DFT results

- monoclinic Ba2Pt2In3 (C2/m): DFT (r2SCAN) nearest neighbours (Pt–In) 2.78 Å, nearest neighbours (Ba–Pt) 3.34 Å
- trigonal Ti2TaMo3 (P3m1), neutral missing Mo atom (v_Mo) (next to 3 Mo, 3 Ta and 2 Ti), supercell size: 36 atoms: DFT (r2SCAN) density of states within about 0.4 eV of the Fermi level 1.018 states/eV per atom
- tetragonal Cr9FeB6 (I4/m): DFT (r2SCAN) formation energy -0.3 eV/atom
- FeSi-type PtAl: DFT (r2SCAN) plasma energy 2.9 eV, root mean square Fermi speed 0.60 ×10⁶ m/s, coupling weighted logarithmic mean phonon energy 15 meV, coupling weighted root mean square phonon energy 21 meV, lambda times mean square phonon energy 68 meV², phonon energy below which half of lambda lies 13 meV
- hexagonal Ti4InC2Te (P-6m2): DFT (r2SCAN) permittivity at 633 nm (ε1) 1.1, permittivity at 633 nm (ε2) 19
- monoclinic AgSO3F (P21), missing O atom (v_O), 2a (0.22, 0.62, 0.89), allowed μ_i giving the lowest defect ΔH_f: r2SCAN with HSE06 band edges (remark: further charges may be stable) formation energy with Fermi level in mid gap 0.59 eV
- orthorhombic ZrRh3In2 (Cmmm): DFT (r2SCAN) unscreened plasma energy of free electrons 3.34 eV, least unscreened plasma energy over polarisations 1.57 eV, lowest plasmon 12.82 eV, sunlight absorbed by an opaque piece 49 %, daylight through a 10 nm film 27 %, width of hyperbolic range 0.00 eV
- La2MgAl3 (P63/mmc): DFT (r2SCAN) mean Bader basin volume (La) 24.9 Å³, mean Bader basin volume (Mg) 8.0 Å³, mean Bader basin volume (Al) 27.9 Å³
- triclinic MoSbS4 (P1): r2SCAN+rVV10 formation energy -0.6 eV/atom
- rhombohedral LiZn2ScS4 (R-3m): DFT (r2SCAN) net magnetic moment 0.0 μB/atom
- alpha″-Cd3As2: r2SCAN+rVV10 mean Bader basin volume (Cd) 22.9 Å³, mean Bader basin volume (As) 29.6 Å³
- tetragonal Sr4Bi2O (I4/mmm): r2SCAN+rVV10 bulk modulus 43 GPa
- triclinic C13H11BrN2O (P-1): r2SCAN+rVV10 elastic constant (C11) 11.5 GPa, elastic constant (C12) 9.0 GPa, elastic constant (C13) 10.2 GPa, elastic constant (C22) 19.2 GPa, elastic constant (C23) 7.9 GPa, elastic constant (C33) 27.3 GPa
- zinc-blende AlSb, missing Al atom (v_Al): r2SCAN+rVV10 with HSE06 band edges unpaired electrons (charge -1) 2, unpaired electrons (charge -2) 1, unpaired electrons (charge -3) 0.00
- monoclinic Mn2Nb3VO12 (Pc): r2SCAN+U electrons per atom (filled shells, O 2p) 4.9, band centre from the valence band top (filled shells, O 2p) -3.67 eV
- K2C4N4IBr (C2/m): DFT (LDA) (remark: doubtful: it includes the strain energy of another functional's geometry) formation energy 0.1 eV/atom
- monoclinic Be2Ge2As3P (C2): hybrid DFT (HSE06) theoretical least direct gap 1.70 eV, theoretical band gap with spin-orbit coupling 1.25 eV
- orthorhombic TlGaO2 (Ima2): HSE06+BSE refractive index at 589 nm with excitons 2.609
- monoclinic KSeCN (P21/c): r2SCAN+rVV10 shifted to the HSE06 gap onset of direct absorption at 1 per μm 5.12 eV, theoretical onset above band gap 0.17 eV, onset of direct absorption at 10 per μm 5.32 eV, direct absorption at 589 nm 0.00 per μm, efficiency of an ideal solar cell 0.5 μm thick by direct absorption 0.0 %
- orthorhombic ScTiNi (Pnma): OFR2 formation energy -0.4 eV/atom
- triclinic K3Mn5Al2Ge2O18 (P1): r2SCAN+rVV10 bulk modulus 75 GPa
- CaMgB12 (P4/mmm): DFT (r2SCAN) formation energy -0.3 eV/atom
- monoclinic InGaAs2O8 (C2): DFT (r2SCAN) (remark: doubtful: two programs disagree under PBEsol) volume 15 Å³/atom
- monoclinic NaBa2AcSe4 (P2/m): r2SCAN+rVV10 mean electron effective mass 0.46 m_e
- monoclinic Ca3Ce2PuN6 (C2/m): hybrid DFT (HSE06) theoretical least direct gap 1.74 eV
- tetragonal ScU3Cu8Si8 (I4mm), biaxially strained by +4.5% in the (001) plane: HSE12s theoretical band gap 0.0 eV
- cubic CsNa2P (Fm-3m): HSEsol theoretical band gap 1.5 eV
- monoclinic CsV2O5 (P21/c): r2SCAN+U volume 17 Å³/atom; vs experiment: volume = 16.89 Å³/atom (diffraction)
- orthorhombic Mg4AuBi (Pmc21): DFT (r2SCAN) plasma frequency 3.72 eV, rms Fermi velocity 7.40 ×10⁵ m/s, resistivity times mean free path 28.1 ×10⁻¹⁶ Ω m², lowest plasma frequency 2.72 eV, highest plasma frequency 4.19 eV, resistivity times mean free path along best axis 23.3 ×10⁻¹⁶ Ω m²
- monoclinic MnCu5 (C2/m): PBEsol+DMFT at 600 K with a fixed double counting, paramagnetic paramagnet's gap by DMFT 0.0 eV, largest instantaneous local moment along one axis by DMFT 3.64 μB, lasting local moment by DMFT 3.50 μB
- trigonal Rb3YPu2O9 (P3m1): DFT (r2SCAN) volume 16 Å³/atom
- orthorhombic As4Se3 (Pnma): DFT (r2SCAN) formation energy -0.1 eV/atom